DFT results

[r2SCAN meta-GGA] Ta3WB4 (Pm): intraband plasma frequency = 5.20 eV, rms Fermi velocity ⟨v_F²⟩^(1/2) = 6.73 ×10⁵ m/s, product of electrical resistivity ρ and carrier mean free path λ = 13.3 ×10⁻¹⁶ Ω m², min. plasma freq. = 4.45 eV, ħω_p (max) = 6.04 eV, resistivity–mean free path product along the best axis = 10.5 ×10⁻¹⁶ Ω m²
[r2SCAN shifted to the HSE06 gap] rhombohedral LiErSe2 (R-3m) (remark: 4f levels left out): theoretical absorption onset relative to the band gap = 1.30 eV, direct-transition absorption onset at α = 10 × 10⁴ cm⁻¹ = 3.74 eV, direct-transition absorption coefficient α(589 nm) = 0.00 per μm, limiting efficiency of a 0.5-micrometre-thick solar cell based on the direct absorption spectrum = 0.3 %
[r2SCAN meta-GGA] monoclinic K2SbB3O8 (P2_1/c): modulus of elasticity in shear = 37.8 GPa, Young's modulus = 93.1 GPa, Poisson's ratio ν = 0.23, crystal density = 3.42 g/cm^3, bulk modulus (K) = 53.4 GPa, A^U = 1.5
[r2SCAN meta-GGA] cubic HfNbRu2 (Fm-3m): Ru local moment = 0.17 μ_B
[r2SCAN+rVV10] orthorhombic Ba4AsBr5 (Immm): crystal density = 4.29 g/cm^3, energy above the convex hull of competing phases = 50 meV atom⁻¹, cohesive energy = 4.18 eV per atom
[PBE0] TlBiF4 (P21/m): theoretical smallest valence-to-conduction band separation at the same k-point = 5.73 eV, crystal density = 8.00 g/cm^3, energy above the convex hull of competing phases = 14 meV atom⁻¹
[r2SCAN meta-GGA] cubic CaMgIn2 (Fm-3m), temperature: 300 K: frequency below which phonons contribute 50% of κL in 100 nm grains = 50 1/cm, frequency below which phonons contribute 90% of κL in 100 nm grains = 87 1/cm
[r2SCAN meta-GGA] orthorhombic ScPt2Ga (Cmcm): average Bader volume of Sc = 10.1 Å^3, average Bader volume of Pt = 21.8 Å^3, average Bader volume of Ga = 12.4 Å^3
[r2SCAN with spin–orbit coupling] orthorhombic MgCdSe2 (Pmc2_1): spin-orbit-induced spin splitting in the valence band = 0.00 meV, k-linear spin-splitting coefficient of the valence band = 0.12 eV Å, spin splitting ΔCB = 0.00 meV
[r2SCAN meta-GGA] monoclinic LaWBO6 (P2_1): refractive index with the optical electric field at polar angle 2° from the z-axis and azimuthal angle 180° from the x-axis = 1.912, refractive index with the optical electric field at polar angle 88° from the z-axis and azimuthal angle 0° from the x-axis = 1.953, refractive index for light polarized along the b axis = 1.961
[r2SCANh] BaTi2O5 (Pnma): theoretical bandgap energy = 4.3 eV; vs measured: BaTi2O5 (C2): optical gap = 3.4 eV (roughly, at an unstated temperature, from the optical absorption edge, on a single crystal)
[r2SCAN+rVV10] monoclinic K3Ag3Ta2S8 (C2/c): energy above the convex hull = 0.0 meV atom⁻¹, cohesive energy = 4.38 eV per atom, crystal density = 4.08 g/cm^3, heat of formation with spin-orbit effects included = -1.026 eV per atom
[r2SCAN+U shifted to the HSE06 gap] clinopyroxene CaMnGe2O6: direct-transition absorption onset at α = 1 × 10⁴ cm⁻¹ = 3.80 eV, theoretical absorption onset relative to the band gap = 0.88 eV, direct-transition absorption onset at α = 10 × 10⁴ cm⁻¹ = 5.50 eV, direct-transition absorption coefficient α(589 nm) = 0.00 per μm, limiting efficiency of a 0.5-micrometre-thick solar cell based on the direct absorption spectrum = 0.8 %
[r2SCAN+U] monoclinic V4O9 (C2/m): bandgap pressure coefficient αP = -34.4 meV/GPa, theoretical bandgap volume deformation potential αV = 1.56 eV, theoretical slope of the minimum direct gap vs. ln(V/V0) = 2.56 eV, volume dependence of the magnetic moment, ∂ln m/∂ln V = 0.12, bulk modulus (K) = 45.5 GPa
[r2SCAN meta-GGA] tetragonal BaLa2ZnO5 (I4/mcm): Ba-projected mean phonon frequency = 94 1/cm, La-projected mean phonon frequency = 139 1/cm, Zn-projected mean phonon frequency = 201 1/cm, O-projected mean phonon frequency = 326 1/cm
[r2SCAN meta-GGA] YSc2MgPd4 (R-3m): reflectance at 450 nm = 36 %, reflectance at 550 nm = 42 %, reflectance at 633 nm = 57 %, reflectance at 650 nm = 61 %
[r2SCAN meta-GGA] tetragonal CaIrAl6 (P4/mmm): calcium electric field gradient (Vzz) = 2.29 ×10²¹ V/m², EFG asymmetry parameter η at the Ca site = 0.00, absolute value of the nuclear quadrupole coupling constant of calcium = 2.25 MHz, position of the highest-frequency peak in the calcium NQR spectrum = 0.483 MHz
[r2SCAN+rVV10] monoclinic C4H10N4O2 (P2_1/c): hole effective mass along the b axis = 3.6 m0, hole effective mass at 3 degrees from the direction perpendicular to the ab plane = 8.2 m0, mh at 3° to [100] = 22 m0
[HSE06 hybrid DFT] cubic CaF2 (Fm-3m), Y incorporated on the Ca sublattice paired with a native F interstitial (remark: the host may rearrange around Y_Ca–F_i(-1)): binding energy for Y_{Ca}^{×} + F_{i}′ ⇌ (Y_{Ca}-F_{i})′ (energy cost of separating the pair) = 0.38 eV
[r2SCAN meta-GGA] triclinic Zn3As2O8 (P-1): crystal density = 4.991 g/cm^3, nearest-neighbor distance averaged over all atoms = 1.751 angstrom, cell length a = 5.149 angstrom, unit-cell edge length b = 5.255 angstrom, cell parameter along the c axis = 6.674 angstrom, mean Zn-site bond distance (CN = 4) = 2.017 angstrom; vs measured: Zn3As2O8 (phase not stated): density = 4.913 g/cm³ (288 K)
[r2SCAN+rVV10] a-SnO2-In2O3-ZnO (15.6 mol% ZnO and 11.7 mol% In2O3, balance SnO2) (remark: a learned potential made the glass): mass per unit volume = 6.504 g/cm^3, Young's modulus = 120.210 GPa, average coordination number of the cations = 5.609, mean bond length ⟨d⟩ = 2.076 angstrom, energy of formation = -1.737 eV per atom
[r2SCAN+rVV10 and r2SCAN] monoclinic BaAgAuGeSe4 (C2): mean ε∞ = 7.46
[r2SCAN+rVV10 with HSE06 band edges] orthorhombic GeS (Pnma), Cl incorporated on the S sublattice: (+1/−1) level relative to the valence band maximum = 1.35 eV, (+1/−1) level's depth below the conduction band minimum = 0.34 eV
[perturbation theory (r2SCAN)] In2GaAlSiTe4 (P1): electronic relative permittivity εel provided to AMSET = 9.4
[r2SCAN meta-GGA] trigonal TiIrZn (P-3m1): electronic density of states N(EF) with SO coupling = 0.21 per eV per atom, SOC-corrected cohesive energy = 4.87 eV per atom
[LAK] GePbN2O (Cm): theoretical bandgap energy = 1.0 eV
[DFT (PBEsol)] rhombohedral Ca3SO6 (R-3) (remark: doubtful): reciprocal of the direction-averaged inverse hole effective mass = 2.322 m0
[r2SCAN meta-GGA] Sc6Zn2In (Immm): unscreened Drude ħω_p = 1.70 eV, lowest principal unscreened plasma frequency = 0.99 eV, first (lowest) plasmon energy = 13.10 eV, Q_LSP (−ε′/ε″) at 633 nm = 0.39, total solar absorptance of an opaque surface = 43 %, visible light transmittance of a 10 nm film = 37 %
[r2SCAN with spin–orbit coupling] triclinic Sr(HSeO3)2 (P-1), holes: maximum power factor divided by relaxation time at 300 K = 5.6 ×10¹⁰ W/(m K² s), maximum power factor divided by relaxation time at 600 K = 9.0 ×10¹⁰ W/(m K² s), maximum power factor divided by relaxation time at 900 K = 10 ×10¹⁰ W/(m K² s)
[r2SCAN with HSE06 band edges] orthorhombic InS (Pnnm), S vacancy: number of unpaired electrons per defect of charge +2 = 0.00, number of unpaired electrons per defect of charge 0 = 0.00, number of unpaired electrons per defect of charge -1 = 1, number of unpaired electrons per defect of charge -2 = 0.00
[r2SCAN with HSE06 band edges] cubic DyPdBi (F-43m), Sn incorporated on the Bi sublattice, at the allowed chemical potentials that minimize its formation energy (remark: Its formation energy is below zero at every Fermi level, so either the crystal takes up this defect in bulk, or a competing phase that would limit it isn't listed): formation energy (charge 0, Fermi level at VBM) = -0.26 eV, formation energy (charge -1, Fermi level at VBM) = -0.25 eV
[r2SCAN+rVV10] orthorhombic SrRh2Se4 (Pnma): theoretical bandgap energy = 0.4 eV